HSE06 gives ordered In₀.₅Ga₀.₅S in C2/c, monoclinic a calculated minimum direct band gap of 1.154 eV.

SevenNet-l3i5 (machine-learned potential) predicts that ZrPt₆Ag in Cmmm, orthorhombic (Cmmm ordering) has a S-wave velocity of the polycrystalline material of 1.841 km s⁻¹ and a ΘD (elastic) of 243.5 K.

r²SCAN+rVV10 shifted to the HSE06 gap predicts that Rb₃Sc₂PuS₆ in C2/m, monoclinic has a calculated E_onset − Eg of 0.49 eV, an energy at which direct absorption first reaches 10 per micrometre of 3.51 eV, an α_direct at λ = 589 nm of 0.00 per μm and an ideal solar cell efficiency for a 0.5 μm thick absorber with direct absorption only of 7.4 %.

r²SCAN+rVV10 shifted to the HSE06 gap predicts that NaTlReBr₆ in P-31c, trigonal has a static refractive index n(0) of 2.08, a high-frequency dielectric constant of 4.35, a RI at 589 nm of 2.25, a long-wavelength birefringence of 0.019, a birefringence (λ = 589 nm) of 0.041 and an energy at which direct absorption first reaches 1 per micrometre of 2.49 eV.

r²SCAN+rVV10 gives CsGeI₃ in R3m, rhombohedral a convex hull distance ΔE_hull of 0.0 meV/atom, an E_coh per atom of 2.77 eV per atom, a density of 4.63 g/cm³ and a formation enthalpy with spin-orbit coupling of -0.920 eV per atom.

r²SCAN+rVV10 predicts that Rb₄Sm₃PuS₈ in R-3m, rhombohedral has an in-plane (ab) electron effective mass of 6.2 mₑ.

PBEsol predicts that V₇Ru₅ in Cmmm, orthorhombic has an incompressibility of 268 GPa.

r²SCAN predicts that LaMnSi₂ in P2₁/m, monoclinic has a formation energy from the elements of -0.64 eV per atom.

r²SCAN gives CuPdF₄ in Pc, monoclinic an elastic stiffness C44 of 40.7 GPa, an elastic stiffness C55 of 29.2 GPa, an elastic stiffness C66 of 30.8 GPa, an elastic stiffness C15 of 17.8 GPa, an elastic stiffness C25 of 1.4 GPa and an elastic stiffness C35 of 4.8 GPa.

r²SCAN gives BaMg₃In₃ in Pmmn, orthorhombic a R at λ = 450 nm of 71 %, a R at λ = 550 nm of 66 %, a R at λ = 633 nm of 64 % and a R at λ = 650 nm of 64 %.

r²SCAN predicts that Y2Fe3Al in P63/mmc has an absorptive part of the interband relative permittivity at 3 eV of 15 and an absorptive part of the interband relative permittivity at 5 eV of 5.4.

r²SCAN+rVV10 gives Ba₂Ca₂Sn₃O₁₀ in Cmce, orthorhombic a net magnetic moment μ of 0.00 μB/atom.

PET-OMat-S (machine-learned potential) gives NaCrS₂ in P-3m1, trigonal a formation energy from the elements of -0.95 eV per atom.

r²SCAN+SOC predicts that a (1 1 0)-oriented surface of VRuRhZn in F-43m, cubic (4.2 Å thick film) has a vacuum work function of 4.85 eV.

HSEsol gives Na₂Mg₂AsP in P-4m2, tetragonal (in the unit cell of Na₂Cd₂AsP) a calculated bandgap energy of 1.80 eV.

PBEsol predicts that MnAu3 in I4/mmm (remark: not the ground state) has an incompressibility of 158 GPa.

r²SCAN predicts that Cu₂In₂O₅ in Pna2₁, orthorhombic has an electron density-of-states effective mass of 0.32 mₑ, an effective density of states in the conduction band at 300 K of 4.6e+18 cm⁻³, an E(next same-spin CB) − E(lowest CB) of 0.31 eV, a mh* of 6.7 mₑ, a hole DOS effective mass of 6.8 mₑ and a 300 K effective density of valence-band states NV of 4.5e+20 cm⁻³.

r²SCAN+U predicts that LiBiCu₂F₈ in I422, tetragonal has a formation energy from the elements of -2.31 eV per atom.

PBEsol gives neutral I on the Mg site (I_Mg) (site 1 of 2) in Mg₂AgO₆I in R3, rhombohedral (simulation box of 40 atoms) a calculated max. energy gap near EF of 1.350 eV and a calculated occupied-unoccupied gap of 0.000 eV.

r²SCAN gives Ni₄Rh₃ in I4/mmm, tetragonal an absorptive part of the interband relative permittivity at 3 eV of 13 and an absorptive part of the interband relative permittivity at 5 eV of 5.0.

r²SCAN predicts that a neutral Y vacancy (Vac_Y) in zircon-type YVO₄ has a ΔM_tot per vacancy of 1 μ_B.

diffusion Monte Carlo on cohesion (with LDA's fixed nodes) predicts that ZnBeTe2 in I-42d has a diffusion Monte Carlo cohesive energy of 2.87 eV per atom.

r²SCAN gives Na₃Ga₄Nb₃N₁₀ in P3m1, trigonal a net magnetic moment μ of 0.00 μB/atom.

r²SCAN+U predicts that Ca₂MnZrO₆ in P2₁/c, monoclinic has a hole effective mass mh* at 12° from [100] of 6.7 mₑ, a hole effective mass along b of 8.6 mₑ and a hole effective mass mh* at 12° from the (001) normal of 12 mₑ.

r²SCAN predicts that IrGaB in Cmcm, orthorhombic has an absorptive part of the interband relative permittivity at 3 eV of 16 and an absorptive part of the interband relative permittivity at 5 eV of 13.

r²SCAN with HSE06 band edges predicts that Se on the S site (Se_S) in Mg₂ZnSe₂S in Cmc2₁, orthorhombic (remark: Its formation energy is below zero at every Fermi level, so either the crystal takes up this defect in bulk, or a competing phase that would limit it isn't listed) has a number of unpaired electrons in the +1 charge state of 1 and a number of unpaired electrons in the 0 charge state of 0.00.

r²SCAN+rVV10 gives AuGaSe2 in Cc (at 300 K) a wavenumber below which modes carry 50% of the heat in a polycrystal with 100 nm grains of 32 1/cm and a wavenumber below which modes carry 90% of the heat in a polycrystal with 100 nm grains of 159 1/cm.

r²SCAN predicts that Sr₂PdPt₃In₄ in P-4m2, tetragonal has a real permittivity ε′ at 633 nm of -9.3 and an absorptive part ε2 of the complex permittivity for 633 nm light of 13.

HSE06 predicts that β-Li₃Sb (biaxially strained by +1% in the (001) plane) has a calculated minimum direct band gap of 3.014 eV. When Li3Sb (Fm-3m) is measured, the smallest direct gap is 3.1 eV (film, optical).

r²SCAN+rVV10 with HSE06 band edges gives Na₂PtO₂(011) covered by Cu₂O(111) a VBM of Cu₂O relative to Na₂PtO₂ of 0.0468 eV and a CBM of Cu₂O relative to Na₂PtO₂ of -1.19 eV.

r²SCAN predicts that Ga₂AlB₂Sb₅ in R3m, rhombohedral has a lowest zone-center optical phonon frequency (negative if imaginary) of 37.83 1/cm.

r²SCAN+rVV10 predicts that BS in R3m has a G-modulus of 47.8 GPa, a modulus of elasticity in tension of 114 GPa, a Poisson coefficient of 0.19, a density of 2.59 g/cm³, a bulk modulus −V(∂P/∂V) of 32.1 GPa and a universal elastic anisotropy index of 16. As measured, BS (rhombohedral r-BS, R-3m) has a bulk modulus of 42.2 GPa (powder, 300 K, synchrotron X-ray diffraction in diamond anvil cell).